First-principles data

## Al5AgSeS7 in R3m
PBEsol results
volume: 18.6 Å³ per atom

## BaLaNO in Pca21, (100) slab, 11.1 Å thin film
HISS results
VBM depth below vacuum: 2.62 eV

## amorphous Se0.51Ge0.34As0.15
r²SCAN+rVV10 results
remark: a learned potential made the glass; this method failed its lab check; its conductivities tend to be low
κAF at 100 K: 0.148 W/mK
κAF at 150 K: 0.159 W/mK
κAF at 200 K: 0.164 W/mK
κAF at 250 K: 0.166 W/mK
κAF at 400 K: 0.169 W/mK
κAF at 500 K: 0.170 W/mK

## Cs3Tl3CuBr8 in C2/m
HSE06 results
calculated electronic band gap: 1.48 eV

## InSe (0001) [P63/mmc]/BeTe (111)B [F-43m] interface
r²SCAN+rVV10 with HSE06 band edges results
hole barrier from InSe into BeTe: -1.06 eV
electron barrier from BeTe into InSe: -2.32 eV

## Zr2W3N5 in P-6m2
PET-MAD-S 1.6 (machine-learned potential) results
lowest q = 0 optical phonon frequency ν_opt (minus sign if imaginary): 70.93 cm-1

## LaCoNiAs2 in I-4m2
PBEsol results
lowest q = 0 optical phonon frequency ν_opt (minus sign if imaginary): 35.82 cm-1

## Sr2PdO3 in Immm
r2SCAN results
minimum Pd–O interatomic distance: 2.00 angstrom
minimum Sr–O interatomic distance: 2.47 angstrom

## ZnMnSnF6 in P-31c
r²SCAN + SOC results
spin magnetisation: 0.45 T

## Zr2CoP in Amm2
r2SCAN results
logarithmic volume derivative of the magnetic moment: 2.52
K: 147 GPa

## K2V3Br8 in C2/m
r²SCAN+U+rVV10 results
asymptotic Curie temperature: -5.2 K

## MnGa2Se4 in I-4, (001) plane strained biaxially by -3.6%
PET-OMat-S (machine-learned potential) results
remark: without LO-TO splitting
highest phonon wavenumber at q = 0 (without LO–TO splitting): 241 cm-1
expt.: unstrained MnGa2Se4 (I-4): highest zone-centre phonon = 255.3 cm⁻¹ (single crystal, 295 K, polarised Raman)

## PbBiO2(NO3) in C2221
HSE06 results
volume: 15.1 Å³ per atom

## NiPd3Zn in C2/c
r2SCAN results
E_form: -0.23 eV atom⁻¹

## SrY3Fe in Pm-3m
r²SCAN + SOC results
Y orbital moment for magnetization along the a axis: -0.003 μB
Fe orbital moment for magnetization along the a axis: 0.037 μB

## Ba2CuPaS5 in Cmc21
r²SCAN+rVV10 results
hole effective mass along c: 0.91 m_0
hole effective mass along [100]: 1.0 m_0

## HfZrO4 in P21/c, (10-1) slab
r2SCAN results
E_surf: 1.40 J m⁻²

## LiGeF5 in C2/c
r2SCAN results
energy above the convex hull: 0.0 meV per atom
energy of cohesion: 4.23 eV atom⁻¹
mass per unit volume: 3.39 g/cm^3

## BaCu in R-3m
rSCAN results
remark: doubtful
average vF: 3.619 10⁵ m/s

## CoAsS in Pmn21
PET-OMat-S (machine-learned potential) results
E_form: -0.44 eV atom⁻¹

## YZrGe in P4/nmm
PBEsol results
elastic modulus C33: 184.3 GPa
elastic modulus C44: 49.12 GPa
isotropically averaged Drude plasma energy: 3.222 eV
Drude plasma frequency for light polarized in the basal plane: 3.565 eV
ħω_p,c: 2.391 eV
bulk resistivity × MFP, directional mean: 16.44 10⁻¹⁶ Ω m²

## NaLi2Ba3SbBi2 in Imm2
r2SCAN results
orientationally averaged effective hole mass (harmonic average): 0.223 m_0

## CeAm2Po3 in Immm
r²SCAN+rVV10 results
magnetization M: 0.00 μB/atom

## KNaTe in P4/nmm
PBEsol results
volume: 34.1 Å³ per atom
expt.: KNaTe (Pnma): volume = 33.78 Å³/atom (diffraction)